First-principles data

Within DFT-r2SCAN, AgAu4Hf (C2/m, #12) is found to have a permittivity at 633 nm (ε1) of 4.7 and a permittivity at 633 nm (ε2) of 13.
Within r2SCAN+U+rVV10, cesium copper trichloride (CsCuCl3) (C2/c, #15) is found to have a volume of 26.3 Å³ per atom. As measured, CsCuCl3 (P6122) has a volume of 26.94 Å³/atom (diffraction).
N-type carriers in O15P4SiY2 (P2_12_12, #18) was studied in r2SCAN + SOC, where its Seebeck coefficient at 900 K (doping 1e+18 per cm³) equals -558 μV/K, its Seebeck coefficient at 900 K (doping 1e+19 per cm³) equals -361 μV/K, its Seebeck coefficient at 900 K (doping 1e+20 per cm³) equals -175 μV/K and its Seebeck coefficient at 900 K (doping 1e+21 per cm³) equals -36 μV/K.
HfTiSi (P4/nmm) was studied in DFT-r2SCAN, where its bulk modulus equals 144 GPa.
P-1 Mg2V2O7(001) on Fm-3m PbSe(110) was studied in r2SCAN+rVV10 with HSE06 band edges, where its valence offset (film less substrate) equals -3.62 eV.
A neutral In-on-As antisite (site 2 of 4) in InGa3As4 (P3m1) (32-atom cell, from the pure elements) was studied in DFT-HSE06 (remark: doubtful: it includes the strain energy of another functional's geometry), where its formation energy equals 2.50 eV.
Within r2SCAN+U, Cr2F2GeO4 (Pnma, #62) is found to have a formation energy of -2.46 eV per atom.
strontium molybdate(IV) (SrMoO3) (P4/mmm, #123) was studied in r2SCAN+U, where its mean Bader charge (Sr) equals 1.64 e, its mean Bader charge (Mo) equals 2.32 e and its mean Bader charge (O) equals -1.32 e.
Within DFT-HSE06, the Cl_O–Li_Ga center in monoclinic gallium oxide (remark: the host may rearrange around Cl_O–Li_Ga(+2)) is found to have a binding energy (positive if they attract) (Cl_O(+1) + Li_Ga(+1) → Cl_O–Li_Ga(+2)) of 0.84 eV.
warwickite-type BMgO4Sc was studied in DFT-r2SCAN, where its electron mass (along b) equals 1.1 m_e, its electron mass (along c) equals 6.2 m_e and its electron mass (along a) equals 7.0 m_e.
LiYb2Cl5 (C2/c) was studied in DFT-r2SCAN, where its electron mass (at 12° from the normal to the ab plane) equals 0.37 m_e, its electron mass (along b) equals 0.39 m_e and its electron mass (at 12° from a) equals 0.41 m_e.
Within PBE0, the V_O–H_i center in baddeleyite (zirconia) is found to have a transition level above valence band (-1/-2) of 5.47 eV.
Ag2BiSbSr2 (P-6m2, #187) was studied in r2SCAN+rVV10, where its interband ε2 (3 eV) equals 13 and its interband ε2 (5 eV) equals 7.0.
Ce4MgO12Ti3 (P-1, #2) was studied in r2SCAN+U shifted to the HSE06 gap, where its theoretical onset above band gap equals 0.14 eV, its onset of direct absorption at 10 per μm equals 1.75 eV, its direct absorption at 589 nm equals 13 per μm and its efficiency of an ideal solar cell 0.5 μm thick by direct absorption equals 27.7 %.
AsCuSSi (R3m, #160) was studied in PBE0, where its theoretical band gap equals 1.72 eV.
Within r2SCAN+rVV10, the Na2SSe(10-10) surface (P-3m1, #164) is found to have a surface ionization energy of 3.41 eV.
Within DFT-r2SCAN, La2MgO6Pt (R-3, #148) is found to have an energy above hull of 8 meV/atom, a cohesive energy of 5.97 eV/atom, a density of 7.95 g/cm³ and a formation energy with spin-orbit coupling of -2.754 eV/atom.
Ca2NiIr3Sb4 (P-4m2) was studied in DFT-r2SCAN, where its volume equals 21.2 Å³ per atom.
Holes in Cs2LiVS4 (Fddd) was studied in HSE06 + SOC, where its Seebeck coefficient at 300 K (doping 1e+18 per cm³) equals 639 μV/K, its Seebeck coefficient at 300 K (doping 1e+19 per cm³) equals 441 μV/K, its Seebeck coefficient at 300 K (doping 1e+20 per cm³) equals 247 μV/K and its Seebeck coefficient at 300 K (doping 1e+21 per cm³) equals 79 μV/K.
BiHf2KPt2Sb2 (P3m1, #156) was studied in DFT-HSE06, where its theoretical least direct gap equals 0.45 eV.
Within DFT-r2SCAN, BPd4Pt2 (Fddd, #70) is found to have a reflectance (450 nm) of 58 %, a reflectance (550 nm) of 63 %, a reflectance (633 nm) of 66 % and a reflectance (650 nm) of 67 %.
FeKNiO8P2 (P2_1/c, #14) was studied in r2SCAN+U shifted to the HSE06 gap, where its onset of direct absorption at 1 per μm equals 3.79 eV, its theoretical onset above band gap equals 0.14 eV, its onset of direct absorption at 10 per μm equals 4.00 eV, its direct absorption at 589 nm equals 0.00 per μm and its efficiency of an ideal solar cell 0.5 μm thick by direct absorption equals 0.4 %.
Within DFT-HSE06, AlCaRhZr (F-43m, #216) (remark: doubtful) is found to have a mean electron effective mass of 0.30 electron masses.
LaMgO6SbSr (P2_1, #4) was studied in DFT-r2SCAN, where its theoretical least direct gap equals 4.53 eV.
CTiV2 (Cmcm, #63) was studied in DFT-PBEsol, where its lowest optical phonon at the zone centre (negative if imaginary) equals 186.3 cm⁻¹.
CoCsH6K2 (R-3, #148) was studied in DFT-r2SCAN, where its quadrupole coupling size (K) equals 0.765 MHz, its highest NQR line (K) equals 0.382 MHz, its field gradient Vzz (Co) equals -0.69 ×10²¹ V/m², its field gradient's asymmetry (Co) equals 0.00, its quadrupole coupling size (Co) equals 6.99 MHz and its highest NQR line (Co) equals 1.50 MHz.
Within DFT-r2SCAN, La6N3S2Se (C2/m, #12) is found to have a mean Bader basin volume (La) of 21.5 Å³, a mean Bader basin volume (N) of 17.7 Å³, a mean Bader basin volume (Se) of 30.0 Å³ and a mean Bader basin volume (S) of 27.4 Å³.
ZrPtGe (F-43m) was studied in DFT-r2SCAN, where its volume equals 19.6 Å³ per atom. Experiment gives ZrPtGe (Pnma) a volume of 16.91 Å³/atom (295 K, diffraction).
AgCu5Pd6 (Cmmm, #65) was studied in DFT-r2SCAN, where its absorption of a small sphere in water (400 to 700 nm) equals 21 μm²/μm³ and its absorption of a small sphere in water (700 to 1350 nm) equals 4.9 μm²/μm³.
In2MgN4Si (I-42m, #121) was studied in DFT-HSE06, where its lattice constant a equals 4.782 Å, its lattice constant c equals 9.003 Å, its density equals 5.455 g/cm³, its mean distance to the nearest neighbour equals 1.902 Å, its shortest distance from Si to its first shell of neighbours equals 1.762 Å and its longest distance from Si to its first shell of neighbours equals 1.762 Å.
CMgSc3 (Pm-3m, #221) was studied in DFT-r2SCAN, where its absorption of a small sphere in water (400 to 700 nm) equals 14 μm²/μm³ and its absorption of a small sphere in water (700 to 1350 nm) equals 5.1 μm²/μm³.
Within MACE-MPA-0 (machine-learned potential), B2Sc4SeSn (P-6m2, #187) (remark: without LO-TO splitting) is found to have a highest zone-center phonon frequency of 407 cm⁻¹.